crystalline MoTaN2/amorphous Al2O3 stack
functional: r2SCAN
remark: a learned potential made the glass
work function Φ of the detached electrode: 4.912 eV
work of separation with slabs frozen at the interface geometry: 1.524 J m⁻²

α-elemental nitrogen (Pa-3, #205)
functional: r2SCAN
computed VBM–CBM gap: 8.0 eV
lab value: N2 (Pa-3): optical gap = 8.5 eV (film, 6 K, VUV absorption)

NiRuIr (Imm2, #44)
functional: r2SCAN
(ρλ)_max (worst transport axis): 8.02 ×10⁻¹⁶ Ω m²

As2S2Se (R-3m, #166), under biaxial strain of +0.75% in the (0001) plane
functional: HSE06+D3
strain perpendicular to the (0001) plane: -0.619 %